Computed values

With DFT (r2SCAN), we obtain for Bi₃Zr₁₀Sb₃ [P6̄2m, no. 189] a density of 8.51 g/cm³. With DFT (r2SCAN), we obtain for RbAsO₂ [Pbcm, no. 57] a quadrupole coupling size (As) of 240 MHz and a highest NQR line (As) of 122 MHz. With PET-OMat-S (machine-learned potential), we obtain for MgTe [R3m, no. 160] a volume of 34.5 Å³ per atom. As measured, MgTe (P63mc) has a volume of 33.00 Å³/atom (diffraction). Calculations on Er₂SiAt₂ [P3̄m1, no. 164] with r²SCAN+rVV10 shifted to the HSE06 gap (remark: 4f levels left out) yield a calculated onset above band gap of 0.56 eV, an onset of direct absorption at 10 per μm of 0.96 eV, a direct absorption at 589 nm of 31 per μm and an efficiency of an ideal solar cell 0.5 μm thick by direct absorption of 5.7 %. With DFT (r2SCAN), we obtain for Cr₇C₃ [Pnma, no. 62] a resistivity times mean free path along worst axis of 46.4 ×10⁻¹⁶ Ω m². Calculations on GeRuO₃ [Cmc2₁, no. 36] with DFT (r2SCAN) yield a formation energy of -1.37 eV per atom. Calculations on a Te interstitial in ordered Hg₀.₅Cd₀.₅Te [Pmn2₁, no. 31] (at the defect's most favorable μ limit) with r²SCAN+rVV10 with HSE06 band edges (remark: further charges may be stable) yield a formation energy with Fermi level at valence band top (charge +2) of 1.00 eV, a formation energy with Fermi level at valence band top (charge +1) of 1.20 eV and a formation energy with Fermi level at valence band top (charge 0) of 1.38 eV. With DFT (r2SCAN), we obtain for Ba2GeSi [Amm2] a permittivity at 633 nm (ε1) of 13 and a permittivity at 633 nm (ε2) of 9.3.